DFT results

* kravtsovite (PdAg$_2$S): hybrid DFT (HSE06) computed band gap 0.00 eV
* (100)-oriented orthorhombic In$_2$AlN$_3$ surface (Cmc2$_1$), terminated by In over N, from the bulk band edges: DFT (r2SCAN) surface ionization energy 5.46 eV
* hcp Al (P6$_3$/mmc): hybrid DFT (HSE06) computed band gap 0.00 eV [lab value: Al (Fm-3m): band gap 0 eV (a metal, no gap)]
* orthorhombic LaSiP (Cmcm): DFT (r2SCAN) mean interband ε2 from 800 to 2500 nm 4.6
* NaInSe2 (R-3m): DFT (r2SCAN) field gradient Vzz (Na) -0.179 ×10²¹ V/m², field gradient's asymmetry (Na) 0.00, quadrupole coupling size (Na) 0.450 MHz, highest NQR line (Na) 0.225 MHz, field gradient Vzz (In) 0.65 ×10²¹ V/m², field gradient's asymmetry (In) 0.00
* triclinic MgBi$_4$O$_8$ (P$\bar{1}$), point defect $\mathrm{v_{Bi}}^{0}$ (site 2 of 3), 26-atom simulation cell, with respect to the elemental phases: TPSS (remark: doubtful: it includes the strain energy of another functional's geometry) defect formation energy 5.62 eV
* orthorhombic MgCdSb$_4$ (F222), temperature: 300: Boltzmann equation in PET-MAD, on a structure that the potential relaxed and DFT didn't mean lattice thermal conductivity at 300 K by the Boltzmann equation in a learned potential 2.39 W/(m K), lattice thermal conductivity in its best direction at 300 K by the Boltzmann equation in a learned potential 2.71 W/(m K), lattice thermal conductivity in its worst direction at 300 K by the Boltzmann equation in a learned potential 2.04 W/(m K), ratio of the best direction's lattice thermal conductivity to the worst's at 300 K by the Boltzmann equation in a learned potential 1.33, mean lattice thermal conductivity with one isotope of each element at 300 K by the Boltzmann equation in a learned potential 2.41 W/(m K), mean width of the phonons, as a share of their frequency, at 300 K by the Boltzmann equation in a learned potential 1.49 %
* LiMgAlH6 (P321), at 300 K: DFT (r2SCAN) cubic forces at classical thermal displacements percent of harmonic 20, four phonon percent of heat carrying phonons scattering 4, tunnelling percent of conductivity 3
* Ba2CuSbO6 (I4/mmm, tetragonal): DFT (r2SCAN) interband onset 0.58 eV, sunlight absorbed by an opaque piece 68 %, daylight through a 10 nm film 64 %, width of hyperbolic range 0.00 eV, mean interband ε2 from 800 to 2500 nm 8.0
* tetragonal La$_3$Pt$_2$Si$_2$N$_3$ (I4/mmm): DFT (r2SCAN) states at the Fermi level 0.37 per eV per atom
* tetragonal Zr$_2$WGe$_2$ (P4/mbm): DFT (LDA) density of states within about 0.4 eV of the Fermi level 0.372 states/eV per atom
* Ti2NbSn (Fm-3m): DFT-PBEsol bulk modulus 145 GPa
* (010)-oriented orthorhombic TaW$_3$ surface (Cmcm), terminated by TaW$_3$ over TaW$_3$: DFT (r2SCAN) tensile surface stress averaged over directions 4.4 N/m
* tetragonal Mg$_7$InSn$_2$ (I4/mmm): DFT (r2SCAN) energy of formation -0.15 eV per atom
* Li2HfTiIr2GeSi (R3m), temperature: 300: DFT (r2SCAN) lattice thermal conductivity along c at 300 K by the Boltzmann equation in r2SCAN 8.97 W/(m K)
* rhombohedral HfS$_2$ (R$\bar{3}$m): r2SCAN+rVV10 lowest optical phonon at the zone centre (negative if imaginary) 155.3 cm⁻¹
* tetragonal FeCoIr$_2$Be$_2$Si$_2$ (P$\bar{4}$m2): DFT (r2SCAN) resistivity times mean free path along worst axis 16.0 ×10⁻¹⁶ Ω m²
* MgMnScO4 (Cm): r2SCAN+U (remark: the magnetic order is undecided) net moment 0.19 μB per atom
* monoclinic C$_{18}$H$_8$Cl$_4$O$_2$ (C2/c): r2SCAN+rVV10 volume 12.0 Å³ per atom
* daubréelite (FeCr$_2$S$_4$): B3LYP energy of formation -1.04 eV per atom [lab value: formation enthalpy -488.4 kJ/mol (powder, 298.15 K, solid-state galvanic cell EMF)]
* rhombohedral RbEuO$_2$ (R$\bar{3}$m): DFT (r2SCAN) electron mass (in the ab plane) 6.8 m_e, electron mass (along c) 22 m_e
* monoclinic SrSn(PO$_4$)$_2$ (C2/c): DFT (r2SCAN) density 4.10 g/cm³, energy above competing phases -13 meV/atom, cohesive energy 5.46 eV/atom [lab value: density 4.146 g/cm³ (single crystal, 298 K, X-ray density, single-crystal X-ray diffraction)]
* tetragonal Ti$_4$CoPd (P4/mmm): DFT (r2SCAN) log moment slope with log volume 2.17, hydrostatic bulk modulus 146 GPa
* triclinic YScTe$_3$Se (P$\bar{1}$), temperature: 600, bands: hse06, carriers: electrons, doping: 19: perturbation theory (r2SCAN) electronic permittivity, as AMSET was given it 15.8
* hexagonal Ti$_5$Si$_3$C (P6$_3$/mcm): DFT (r2SCAN) superconducting temperature at other mu star (0.10) 4.5 K, superconducting temperature at other mu star (0.16) 1.9 K
* Ru2Al3 (I4/mmm), -4.5% biaxial strain in the (110) plane: DFT (r2SCAN) lowest optical phonon at the zone centre (negative if imaginary) 138.0 cm⁻¹
* rhombohedral Rb$_3$Ce$_3$CdS$_8$ (R$\bar{3}$m): hybrid DFT (HSE06) sizes of the largest moments within atomic spheres (Ce) 0.97 μB
* cubic AuCr$_2$Se$_4$ (Fd$\bar{3}$m), for T = 600 K: DFT (r2SCAN) frequency below which heat is carried (50%) 26 cm-1, frequency below which heat is carried (90%) 106 cm-1
* tetragonal Sc$_2$PtGe$_2$ (P4/mbm): DFT (r2SCAN) electrons per atom (filled shells, Sc 3d) 1.9, band centre from the Fermi level (filled shells, Sc 3d) -2.09 eV, electrons per atom (filled shells, Pt 5d) 8.9, band centre from the Fermi level (filled shells, Pt 5d) -4.11 eV, electrons per atom (filled shells, Ge 4s) 1.4, band centre from the Fermi level (filled shells, Ge 4s) -9.65 eV
* LiHF2 (R-3m): GW (G0W0@r2SCAN) computed band gap 13.90 eV
* C10H8Br2CuN2 (C2/c): r2SCAN+rVV10 energy above hull 244 meV/atom, cohesive energy 4.96 eV/atom, density 2.42 g/cm³
* Ag3PS4 (Pmn21), (120) surface: r2SCAN+rVV10 surface energy 0.37 J/m²